DFT results

Formula  Symmetry  System  Theory  HSE06-BTE ⟨κ_l⟩ at room temperature [W/(m·K)]  Lowest directional lattice thermal conductivity at room temperature from the Boltzmann transport equation with HSE06 [W/(m·K)]  max/min LTC anisotropy at room temperature (DFT-HSE06 + BTE)  Mean frequency-normalised phonon linewidth at room temperature from HSE06 Boltzmann transport [%]  Proportion of lattice thermal conductivity due to interband phonon tunnelling at room temperature (Boltzmann transport, HSE06) [%]  observed
LaO6Ta3  P6322, No. 182  temperature: 300  Boltzmann equation in the hybrid HSE06  27.35  8.02  4.62  0.46  1.10  -
1T-Se2Sn  -  temperature: 300  Boltzmann equation in the hybrid HSE06+D3  7.08  2.11  4.52  1.63  1.27  thermal conductivity 0.9 W/(m K) (single crystal, along c, 300 K, laser flash)
γ-O3W  -  temperature: 300  Boltzmann equation in the hybrid HSE06  9.05  5.93  2.28  2.47  10.54  -